Within r2SCAN+rVV10, a (100)-oriented RaBiO₃ surface (space group Pm3̄m, cubic) is found to have a work function of 4.76 eV. Within r²SCAN, O on N's site next to interstitial H in wurtzite AlN (space group P63mc) is found to have a binding energy (positive if they attract) (O_N(+1) + H_i(+1) → O_N–H_i(+2)) of -0.61 eV and a binding energy (positive if they attract) (O_N(+1) + H_i(-1) → O_N–H_i(0)) of 1.00 eV. Nb₅W₄Mn (space group P4/mmm, tetragonal) was studied in r2SCAN + spin-orbit coupling, where its spin magnetisation equals 0.07 T. Within HSE, B1 rubidium fluoride is found to have an energy of formation of -2.73 eV/atom. In experiments on RbF (Fm-3m), the formation enthalpy is -131.8 kcal/mol (298 K). Within r2SCAN+rVV10 shifted to the HSE06 gap, Na₂Zn₃(SeO₃)₄·2H₂O (space group C2/c, monoclinic) is found to have an onset of direct absorption at 1 per μm of 5.71 eV, a calculated onset above band gap of 0.19 eV, an onset of direct absorption at 10 per μm of 5.87 eV, a direct absorption at 589 nm of 0.00 per μm and an efficiency of an ideal solar cell 0.5 μm thick by direct absorption of 0.0 %. Rh₄Cu (space group I4/m, tetragonal) was studied in r2SCAN+D3(BJ), where its energy of formation equals 0.04 eV/atom. Pd₇AuP₂ (space group I4/mmm, tetragonal) was studied in r²SCAN, where its reflectance (450 nm) equals 50 %, its reflectance (550 nm) equals 47 %, its reflectance (633 nm) equals 55 % and its reflectance (650 nm) equals 56 %. Within GGA-PBEsol, delafossite LaCuO₂ (space group R3̄m, rhombohedral) (under biaxial strain of +1.2% in the (0001) plane) (remark: without LO-TO splitting) is found to have a top optical phonon of 648 cm-1. Measurements on unstrained LaCuO2 (3-layer polytype, R-3m) find a highest zone-centre phonon of 652 cm⁻¹ (powder, Raman). Sc3Ge (space group P42/n) was studied in r²SCAN, where its states at the Fermi level per eV per atom of its element (Sc 3d) equals 1.05, its states at the Fermi level per eV per atom of its element (Ge 4s) equals 0.011 and its states at the Fermi level per eV per atom of its element (Ge 4p) equals 0.13. Interstitial Sc in Sc2O2S (space group P63/mmc) was studied in HSE, where its transition level above valence band (+3/+2) equals 2.16 eV, its transition level below conduction band (+3/+2) equals 1.03 eV, its transition level above valence band (+2/+1) equals 2.19 eV, its transition level below conduction band (+2/+1) equals 1.00 eV, its transition level above valence band (+1/0) equals 2.99 eV and its transition level below conduction band (+1/0) equals 0.19 eV. Within r2SCAN+U, CsAgPuCl6 (space group P-31c) is found to have a sizes of spin moments (with spin-orbit coupling, Pu) of 3.70 μB and a net spin moment (with spin-orbit coupling) of 3.86 μB per formula unit. Within GGA-PBEsol, ordered Sc₀.₅In₀.₅N (space group Pmmn, orthorhombic) (uniaxially strained by -2% along [001]) is found to have a lowest optical phonon at the zone centre (negative if imaginary) of 119.5 cm⁻¹, a mean lattice thermal conductivity at 300 K of 12.56 W/(m K) and a mean lattice thermal conductivity at 300 K with a single isotope of each element of 12.57 W/(m K).